SnGe [Pmma], at 4 GPa; DFT (r2SCAN); cell length a: 4.212 Å; unit-cell parameter b: 4.249 Å; lattice constant c: 6.045 Å; crystal density: 5.873 g/cm³; average nearest-neighbour interatomic distance: 2.541 Å; minimum distance from Sn to its nearest neighbors: 2.598 Å
BiNb6W [Pm-3]; DFT (r2SCAN); ΔHf: -0.01 eV atom⁻¹
AsOSbSr4 [I4mm]; r²SCAN+rVV10 and r²SCAN (remark: signs depend on the cell's orientation); piezoelectric stress coefficient e15: 0.00 C/m2; piezoelectric stress coefficient e31: -0.09 C/m2; piezoelectric stress coefficient e33: 0.74 C/m2
Co2HfSn [P42/mmc]; DFT (r2SCAN) (remark: doubtful); net magnetic moment μ: 0.50 μB per atom; vs observed: Co2HfSn (Fm-3m): saturation moment per atom = 0.5025 μB (polycrystal, SQUID magnetometry)
Ga13Ru2 [P-1]; DFT (r2SCAN); Ru-4d N(EF) per eV per Ru atom: 0.41; Ga-4s N(EF) per eV per Ga atom: 0.059; Ga-4p N(EF) per eV per Ga atom: 0.16
AgAs2CuSr2 [P-6m2]; DFT (r2SCAN); minimum Ag–As interatomic distance: 2.54 Å; minimum Cu–As interatomic distance: 2.54 Å; minimum Sr–Cu interatomic distance: 3.29 Å
Co4Si7Ta4 [I4/mmm]; DFT (r2SCAN); net magnetic moment μ: 0.00 μB per atom
Co2GaLa6 [Immm]; DFT (r2SCAN); average Bader volume per La atom: 28.7 Å3; average Bader volume per Co atom: 22.7 Å3; average Bader volume per Ga atom: 33.8 Å3
HfNiGe2 [P4/nmm]; DFT (r2SCAN); plasma energy ħω_p: 4.19 eV; rms band velocity at the Fermi level: 4.65 ×10⁵ m/s; product of resistivity and mean free path: 13.9 ×10⁻¹⁶ Ω m²; min. plasma freq.: 3.53 eV; Drude plasma energy (maximum over directions): 4.48 eV; ρ0λ along the best axis: 11.7 ×10⁻¹⁶ Ω m²
AgZr2 [I4/mmm]; DFT (r2SCAN); interband part of Im ε(ω) at a photon energy of 3 eV: 14; interband part of Im ε(ω) at a photon energy of 5 eV: 6.2
Ni2Si [Pmmn], (0 1 0) face, 9.4 Å slab; DFT-PBEsol; electronic DOS in a window of about ±0.2 eV centered on the Fermi energy: 0.657 states/eV per atom
AsNbS5 [P-1]; r²SCAN+rVV10; V/N: 22.7 Å³/atom
Ta0.5Ti0.5B2 [P6/mmm], random solid solution; DFT (r2SCAN); V/N: 8.8 Å³/atom
ZnIn2SnP4 [I-42m]; rSCAN (remark: doubtful: it includes the strain energy of another functional's geometry); ΔHf: -0.31 eV atom⁻¹
skippenite (Bi2Se2Te) [R-3m]; HSE06 + SOC; σ/τ at zero doping and T = 300 K: 0.034 ×10¹⁸ per Ω m s; σ/τ at zero doping and T = 600 K: 0.66 ×10¹⁸ per Ω m s; σ/τ at zero doping and T = 900 K: 2.2 ×10¹⁸ per Ω m s
2H-MoS2, Br_S center; hybrid DFT (HSE06); (+/0) defect level above the top of the valence band: 0.91 eV; (+/0) defect level below the bottom of the conduction band: 0.54 eV
CdIn2N4Si [I-42m], at a pressure of 10 GPa; hybrid DFT (HSE06); computed electronic band gap: 1.82 eV
Fe5Rh [Cmmm]; DFT (r2SCAN); d(log moment)/d(log volume): 0.47; modulus of hydrostatic compression: 190 GPa
Na2BrI [P4/mmm]; DFT-PBEsol; V/N: 29.5 Å³/atom
Co6HfSi4 [P-6m2]; DFT (r2SCAN) (remark: metallic, and in good metals electrons carry most of the heat); Pugh's ratio B/G: 1.83; compressional wave velocity: 6.70 km/s; shear wave velocity: 3.77 km/s; average elastic wave velocity vm: 4.19 km/s; characteristic Debye temperature Θ: 550 K; κ_min: 1.5 W/mK
LaO14P5 [P21/c]; DFT (r2SCAN); square root of the per-axis mean-square displacement (MSD) of La at 0 K: 0.034 Å; square root of the per-axis mean-square displacement (MSD) of P at 0 K: 0.042 Å; square root of the per-axis mean-square displacement (MSD) of O at 0 K: 0.064 Å
Sr2PtAuIn12 [I4/mmm]; r²SCAN+SOC; V/N: 26.3 Å³/atom
AlFrTe2 [C2/c]; r²SCAN+rVV10; EFG Vzz (Fr): 9.91 ×10²¹ V/m²; electric field gradient asymmetry η at the francium nucleus: 0.49; EFG Vzz (Al): 0.197 ×10²¹ V/m²; electric field gradient asymmetry η at the aluminum nucleus: 0.01; absolute value of the nuclear quadrupole coupling constant of aluminum: 0.699 MHz; max. NQR freq. (Al): 0.210 MHz
FeNiP2Y [I-4m2]; DFT (r2SCAN); interband part of Im ε(ω) at a photon energy of 3 eV: 10; interband part of Im ε(ω) at a photon energy of 5 eV: 9.4
Al10O16Zn [R3m]; DFT (r2SCAN); ΔHf: -3.17 eV atom⁻¹
AgAlSeTe [I212121], F_Se center; r²SCAN+rVV10 with HSE06 band edges; ZPL energy for electron capture by the 0 charge state: 1.21 eV; relaxation energy for electron capture in charge state 0: 0.34 eV; mean phonon energy of the q → q − 1 electron-capture transition with q = 0: 27 meV; lower bound on the Huang–Rhys factor S for electron capture in charge state 0: 12.6; classical barrier height Eb for radiationless electron capture at defect charge 0: 0.55 eV; PL peak position for radiative electron capture by the 0 charge state: 0.87 eV
Ba3Cd4Ge2 [C2/m]; PET-MAD-S 1.6 (machine-learned potential); ΔHf: -0.49 eV atom⁻¹
Sr2CaBiN [P4/mmm], at 300 K; r²SCAN+rVV10; κph: 3.4 W/mK; isotopically pure κph: 3.4 W/mK; lattice contribution to the thermal conductivity with 100 nm grains: 2.8 W/mK; thermal diffusivity due to phonons: 2.3 mm²/s; CV/V: 1.47 MJ/(m³ K); heat-capacity-weighted mean anharmonic linewidth relative to frequency (%): 2.4
Ir2TaV5 [P-4m2]; DFT (r2SCAN); average Bader volume per Ta atom: 14.3 Å3; average Bader volume per V atom: 10.6 Å3; average Bader volume per Ir atom: 22.8 Å3
Ag2Mg10Sr [Fmmm]; DFT (r2SCAN) (remark: metallic, and in good metals electrons carry most of the heat); Pugh's ratio B/G: 2.23; compressional wave velocity: 4.70 km/s; shear wave velocity: 2.49 km/s; average elastic wave velocity vm: 2.78 km/s; characteristic Debye temperature Θ: 291 K; κ_min: 0.66 W/mK
B2FeO6Sr2 [C2/m]; r²SCAN+U; average spin moment per Fe atom including induced moments: 4 μ_B
MgPd5Zn6 [Immm]; DFT (r2SCAN); number of 4d electrons per palladium atom in filled states: 9.6; centroid of the occupied Pd 4d PDOS (EF = 0): -3.34 eV; number of 3d electrons per zinc atom in filled states: 10; centroid of the occupied Zn 3d PDOS (EF = 0): -7.56 eV